1. MoLa6O12 (R-3): DFT (r2SCAN) lattice thermal conductivity κ_a at 300 K from r2SCAN BTE calculations 2.71 W/(m·K), κ_L along b at 300 K (r2SCAN, phonon BTE) 2.71 W/(m·K), lattice thermal conductivity along the c axis at 300 K (BTE, r2SCAN) 3.50 W/(m·K), MFP below which phonons contribute 50% of κ_lat at 300 K (r²SCAN, BTE) 34.2 nm, isotropic average of the lattice thermal conductivity tensor at 300 K without isotopic disorder (phonon Boltzmann equation, r2SCAN meta-GGA) 2.98 W/(m·K), four-phonon contribution to the total scattering rate of heat-carrying phonons at 300 K (BTE, r2SCAN) 5.1 %
2. HgCuAgGeSe4 (I-4): r²SCAN+rVV10 (remark: without scattering by electrons) lattice thermal conductivity κ_a at 300 K from r2SCAN BTE calculations 0.64 W/(m·K), κ_L along b at 300 K (r2SCAN, phonon BTE) 0.64 W/(m·K), lattice thermal conductivity along the c axis at 300 K (BTE, r2SCAN) 0.51 W/(m·K), isotropic average of the lattice thermal conductivity tensor at 300 K without isotopic disorder (phonon Boltzmann equation, r2SCAN meta-GGA) 0.60 W/(m·K), phonon thermal conductivity κ_ph in the direction where it is highest, from the Boltzmann equation with r2SCAN at 300 K 0.64 W/(m·K)
3. Ru2Lu2O7 (Fd-3m): DFT (r2SCAN) (remark: without scattering by spins) lattice thermal conductivity κ_a at 300 K from r2SCAN BTE calculations 3.35 W/(m·K), κ_L along b at 300 K (r2SCAN, phonon BTE) 3.35 W/(m·K), lattice thermal conductivity along the c axis at 300 K (BTE, r2SCAN) 3.35 W/(m·K), isotropic average of the lattice thermal conductivity tensor at 300 K without isotopic disorder (phonon Boltzmann equation, r2SCAN meta-GGA) 3.36 W/(m·K), phonon thermal conductivity κ_ph in the direction where it is highest, from the Boltzmann equation with r2SCAN at 300 K 3.35 W/(m·K)
4. HfMgO3 (R3c): DFT (r2SCAN) lattice thermal conductivity κ_a at 300 K from r2SCAN BTE calculations 11.36 W/(m·K), κ_L along b at 300 K (r2SCAN, phonon BTE) 11.36 W/(m·K), lattice thermal conductivity along the c axis at 300 K (BTE, r2SCAN) 13.54 W/(m·K), MFP below which phonons contribute 50% of κ_lat at 300 K (r²SCAN, BTE) 72.9 nm, isotropic average of the lattice thermal conductivity tensor at 300 K without isotopic disorder (phonon Boltzmann equation, r2SCAN meta-GGA) 12.19 W/(m·K), four-phonon contribution to the total scattering rate of heat-carrying phonons at 300 K (BTE, r2SCAN) 4.0 %
5. Zn2MgO3 (Cmc2_1): DFT (r2SCAN) lattice thermal conductivity κ_a at 300 K from r2SCAN BTE calculations 23.91 W/(m·K), κ_L along b at 300 K (r2SCAN, phonon BTE) 25.19 W/(m·K), lattice thermal conductivity along the c axis at 300 K (BTE, r2SCAN) 29.87 W/(m·K), MFP below which phonons contribute 50% of κ_lat at 300 K (r²SCAN, BTE) 132.8 nm, isotropic average of the lattice thermal conductivity tensor at 300 K without isotopic disorder (phonon Boltzmann equation, r2SCAN meta-GGA) 27.98 W/(m·K), four-phonon contribution to the total scattering rate of heat-carrying phonons at 300 K (BTE, r2SCAN) 6.5 %
6. HgLi2SiSe4 (I-42m): DFT (r2SCAN) lattice thermal conductivity κ_a at 300 K from r2SCAN BTE calculations 2.24 W/(m·K), κ_L along b at 300 K (r2SCAN, phonon BTE) 2.24 W/(m·K), lattice thermal conductivity along the c axis at 300 K (BTE, r2SCAN) 1.70 W/(m·K), MFP below which phonons contribute 50% of κ_lat at 300 K (r²SCAN, BTE) 26.6 nm, isotropic average of the lattice thermal conductivity tensor at 300 K without isotopic disorder (phonon Boltzmann equation, r2SCAN meta-GGA) 2.10 W/(m·K), four-phonon contribution to the total scattering rate of heat-carrying phonons at 300 K (BTE, r2SCAN) 22.8 %
7. PtZn2O4 (Cmmm): DFT (r2SCAN) lattice thermal conductivity κ_a at 300 K from r2SCAN BTE calculations 3.52 W/(m·K), κ_L along b at 300 K (r2SCAN, phonon BTE) 2.70 W/(m·K), lattice thermal conductivity along the c axis at 300 K (BTE, r2SCAN) 8.09 W/(m·K), MFP below which phonons contribute 50% of κ_lat at 300 K (r²SCAN, BTE) 7.6 nm, isotropic average of the lattice thermal conductivity tensor at 300 K without isotopic disorder (phonon Boltzmann equation, r2SCAN meta-GGA) 4.81 W/(m·K), four-phonon contribution to the total scattering rate of heat-carrying phonons at 300 K (BTE, r2SCAN) 14.6 %
8. CdHgSeS (R3m): DFT (r2SCAN) lattice thermal conductivity κ_a at 300 K from r2SCAN BTE calculations 1.33 W/(m·K), κ_L along b at 300 K (r2SCAN, phonon BTE) 1.33 W/(m·K), lattice thermal conductivity along the c axis at 300 K (BTE, r2SCAN) 0.74 W/(m·K), MFP below which phonons contribute 50% of κ_lat at 300 K (r²SCAN, BTE) 7.6 nm, isotropic average of the lattice thermal conductivity tensor at 300 K without isotopic disorder (phonon Boltzmann equation, r2SCAN meta-GGA) 1.14 W/(m·K), four-phonon contribution to the total scattering rate of heat-carrying phonons at 300 K (BTE, r2SCAN) 43.0 %
9. BaLi2GeSe4 (I-42m): DFT (r2SCAN) lattice thermal conductivity κ_a at 300 K from r2SCAN BTE calculations 2.42 W/(m·K), κ_L along b at 300 K (r2SCAN, phonon BTE) 2.42 W/(m·K), lattice thermal conductivity along the c axis at 300 K (BTE, r2SCAN) 2.09 W/(m·K), MFP below which phonons contribute 50% of κ_lat at 300 K (r²SCAN, BTE) 17.9 nm, isotropic average of the lattice thermal conductivity tensor at 300 K without isotopic disorder (phonon Boltzmann equation, r2SCAN meta-GGA) 2.35 W/(m·K), four-phonon contribution to the total scattering rate of heat-carrying phonons at 300 K (BTE, r2SCAN) 7.3 %
10. X1-La2SiO5: DFT (r2SCAN) lattice thermal conductivity κ_a at 300 K from r2SCAN BTE calculations 3.03 W/(m·K), κ_L along b at 300 K (r2SCAN, phonon BTE) 2.63 W/(m·K), lattice thermal conductivity along the c axis at 300 K (BTE, r2SCAN) 3.47 W/(m·K), MFP below which phonons contribute 50% of κ_lat at 300 K (r²SCAN, BTE) 32.7 nm, isotropic average of the lattice thermal conductivity tensor at 300 K without isotopic disorder (phonon Boltzmann equation, r2SCAN meta-GGA) 3.10 W/(m·K), four-phonon contribution to the total scattering rate of heat-carrying phonons at 300 K (BTE, r2SCAN) 4.9 %
11. spinel Fe2MnO4: DFT (r2SCAN) (remark: without scattering by electrons or spins) lattice thermal conductivity κ_a at 300 K from r2SCAN BTE calculations 12.35 W/(m·K), κ_L along b at 300 K (r2SCAN, phonon BTE) 12.35 W/(m·K), lattice thermal conductivity along the c axis at 300 K (BTE, r2SCAN) 12.35 W/(m·K), isotropic average of the lattice thermal conductivity tensor at 300 K without isotopic disorder (phonon Boltzmann equation, r2SCAN meta-GGA) 12.37 W/(m·K), phonon thermal conductivity κ_ph in the direction where it is highest, from the Boltzmann equation with r2SCAN at 300 K 12.35 W/(m·K)
12. chalcopyrite AgAlSe2 (I-42d): r²SCAN+rVV10 lattice thermal conductivity κ_a at 300 K from r2SCAN BTE calculations 0.76 W/(m·K), κ_L along b at 300 K (r2SCAN, phonon BTE) 0.76 W/(m·K), lattice thermal conductivity along the c axis at 300 K (BTE, r2SCAN) 0.61 W/(m·K), MFP below which phonons contribute 50% of κ_lat at 300 K (r²SCAN, BTE) 4.2 nm, isotropic average of the lattice thermal conductivity tensor at 300 K without isotopic disorder (phonon Boltzmann equation, r2SCAN meta-GGA) 0.71 W/(m·K), four-phonon contribution to the total scattering rate of heat-carrying phonons at 300 K (BTE, r2SCAN) 37.5 %
13. Be2Si2AsP3 (C2): DFT (r2SCAN) lattice thermal conductivity κ_a at 300 K from r2SCAN BTE calculations 83.94 W/(m·K), κ_L along b at 300 K (r2SCAN, phonon BTE) 80.34 W/(m·K), lattice thermal conductivity along the c axis at 300 K (BTE, r2SCAN) 84.93 W/(m·K), MFP below which phonons contribute 50% of κ_lat at 300 K (r²SCAN, BTE) 561.8 nm, isotropic average of the lattice thermal conductivity tensor at 300 K without isotopic disorder (phonon Boltzmann equation, r2SCAN meta-GGA) 83.19 W/(m·K), four-phonon contribution to the total scattering rate of heat-carrying phonons at 300 K (BTE, r2SCAN) 5.0 %
14. ilmenite-type MgGeO3: r²SCAN+rVV10 lattice thermal conductivity κ_a at 300 K from r2SCAN BTE calculations 19.36 W/(m·K), κ_L along b at 300 K (r2SCAN, phonon BTE) 19.36 W/(m·K), lattice thermal conductivity along the c axis at 300 K (BTE, r2SCAN) 15.63 W/(m·K), MFP below which phonons contribute 50% of κ_lat at 300 K (r²SCAN, BTE) 71.9 nm, isotropic average of the lattice thermal conductivity tensor at 300 K without isotopic disorder (phonon Boltzmann equation, r2SCAN meta-GGA) 18.63 W/(m·K), four-phonon contribution to the total scattering rate of heat-carrying phonons at 300 K (BTE, r2SCAN) 2.9 %
15. CdCa2O3 (P-3m1): DFT (r2SCAN) lattice thermal conductivity κ_a at 300 K from r2SCAN BTE calculations 9.57 W/(m·K), κ_L along b at 300 K (r2SCAN, phonon BTE) 9.57 W/(m·K), lattice thermal conductivity along the c axis at 300 K (BTE, r2SCAN) 5.66 W/(m·K), MFP below which phonons contribute 50% of κ_lat at 300 K (r²SCAN, BTE) 14.4 nm, isotropic average of the lattice thermal conductivity tensor at 300 K without isotopic disorder (phonon Boltzmann equation, r2SCAN meta-GGA) 8.41 W/(m·K), four-phonon contribution to the total scattering rate of heat-carrying phonons at 300 K (BTE, r2SCAN) 9.5 %
16. chalcopyrite InCuTe2: r²SCAN+rVV10 lattice thermal conductivity κ_a at 300 K from r2SCAN BTE calculations 8.20 W/(m·K), κ_L along b at 300 K (r2SCAN, phonon BTE) 8.20 W/(m·K), lattice thermal conductivity along the c axis at 300 K (BTE, r2SCAN) 8.03 W/(m·K), MFP below which phonons contribute 50% of κ_lat at 300 K (r²SCAN, BTE) 139.8 nm, isotropic average of the lattice thermal conductivity tensor at 300 K without isotopic disorder (phonon Boltzmann equation, r2SCAN meta-GGA) 8.25 W/(m·K), four-phonon contribution to the total scattering rate of heat-carrying phonons at 300 K (BTE, r2SCAN) 18.6 %; vs experiment: thermal conductivity = 4.9 W/(m K) (chalcopyrite, 300 K), thermal conductivity = 6.12 W/(m K) (polycrystal, 295 K, laser flash)
17. chalcopyrite GaCuS2 (I-42d): DFT (r2SCAN) lattice thermal conductivity κ_a at 300 K from r2SCAN BTE calculations 10.67 W/(m·K), κ_L along b at 300 K (r2SCAN, phonon BTE) 10.67 W/(m·K), lattice thermal conductivity along the c axis at 300 K (BTE, r2SCAN) 12.10 W/(m·K), MFP below which phonons contribute 50% of κ_lat at 300 K (r²SCAN, BTE) 216.5 nm, isotropic average of the lattice thermal conductivity tensor at 300 K without isotopic disorder (phonon Boltzmann equation, r2SCAN meta-GGA) 11.21 W/(m·K), four-phonon contribution to the total scattering rate of heat-carrying phonons at 300 K (BTE, r2SCAN) 12.8 %; vs experiment: thermal conductivity = 9.3 W/(m K) (295 K)
18. Tm2SiO5 (P2_1/c): DFT (r2SCAN) lattice thermal conductivity κ_a at 300 K from r2SCAN BTE calculations 2.55 W/(m·K), κ_L along b at 300 K (r2SCAN, phonon BTE) 4.07 W/(m·K), lattice thermal conductivity along the c axis at 300 K (BTE, r2SCAN) 4.42 W/(m·K), MFP below which phonons contribute 50% of κ_lat at 300 K (r²SCAN, BTE) 37.0 nm, isotropic average of the lattice thermal conductivity tensor at 300 K without isotopic disorder (phonon Boltzmann equation, r2SCAN meta-GGA) 3.58 W/(m·K), four-phonon contribution to the total scattering rate of heat-carrying phonons at 300 K (BTE, r2SCAN) 6.5 %
19. Al3AsSe3 (Cm): DFT (r2SCAN) lattice thermal conductivity κ_a at 300 K from r2SCAN BTE calculations 9.20 W/(m·K), κ_L along b at 300 K (r2SCAN, phonon BTE) 17.23 W/(m·K), lattice thermal conductivity along the c axis at 300 K (BTE, r2SCAN) 8.27 W/(m·K), MFP below which phonons contribute 50% of κ_lat at 300 K (r²SCAN, BTE) 74.4 nm, isotropic average of the lattice thermal conductivity tensor at 300 K without isotopic disorder (phonon Boltzmann equation, r2SCAN meta-GGA) 12.10 W/(m·K), four-phonon contribution to the total scattering rate of heat-carrying phonons at 300 K (BTE, r2SCAN) 12.7 %
20. CuNaSe2 (Pnnm): r²SCAN+rVV10 lattice thermal conductivity κ_a at 300 K from r2SCAN BTE calculations 1.29 W/(m·K), κ_L along b at 300 K (r2SCAN, phonon BTE) 1.82 W/(m·K), lattice thermal conductivity along the c axis at 300 K (BTE, r2SCAN) 7.44 W/(m·K), MFP below which phonons contribute 50% of κ_lat at 300 K (r²SCAN, BTE) 14.7 nm, isotropic average of the lattice thermal conductivity tensor at 300 K without isotopic disorder (phonon Boltzmann equation, r2SCAN meta-GGA) 3.56 W/(m·K), four-phonon contribution to the total scattering rate of heat-carrying phonons at 300 K (BTE, r2SCAN) 12.7 %
21. Al2GaAs3 (Cc): DFT (r2SCAN) lattice thermal conductivity κ_a at 300 K from r2SCAN BTE calculations 42.41 W/(m·K), κ_L along b at 300 K (r2SCAN, phonon BTE) 37.68 W/(m·K), lattice thermal conductivity along the c axis at 300 K (BTE, r2SCAN) 42.00 W/(m·K), MFP below which phonons contribute 50% of κ_lat at 300 K (r²SCAN, BTE) 419.0 nm, isotropic average of the lattice thermal conductivity tensor at 300 K without isotopic disorder (phonon Boltzmann equation, r2SCAN meta-GGA) 41.31 W/(m·K), four-phonon contribution to the total scattering rate of heat-carrying phonons at 300 K (BTE, r2SCAN) 9.4 %
22. Al4CdAs4Se (R3m): r²SCAN+rVV10 lattice thermal conductivity κ_a at 300 K from r2SCAN BTE calculations 20.38 W/(m·K), κ_L along b at 300 K (r2SCAN, phonon BTE) 20.38 W/(m·K), lattice thermal conductivity along the c axis at 300 K (BTE, r2SCAN) 5.26 W/(m·K), MFP below which phonons contribute 50% of κ_lat at 300 K (r²SCAN, BTE) 72.8 nm, isotropic average of the lattice thermal conductivity tensor at 300 K without isotopic disorder (phonon Boltzmann equation, r2SCAN meta-GGA) 15.47 W/(m·K), four-phonon contribution to the total scattering rate of heat-carrying phonons at 300 K (BTE, r2SCAN) 17.4 %
23. Y2C3N6 (R-3c): DFT (r2SCAN) lattice thermal conductivity κ_a at 300 K from r2SCAN BTE calculations 2.46 W/(m·K), κ_L along b at 300 K (r2SCAN, phonon BTE) 2.46 W/(m·K), lattice thermal conductivity along the c axis at 300 K (BTE, r2SCAN) 3.92 W/(m·K), MFP below which phonons contribute 50% of κ_lat at 300 K (r²SCAN, BTE) 18.2 nm, isotropic average of the lattice thermal conductivity tensor at 300 K without isotopic disorder (phonon Boltzmann equation, r2SCAN meta-GGA) 2.95 W/(m·K), four-phonon contribution to the total scattering rate of heat-carrying phonons at 300 K (BTE, r2SCAN) 42.0 %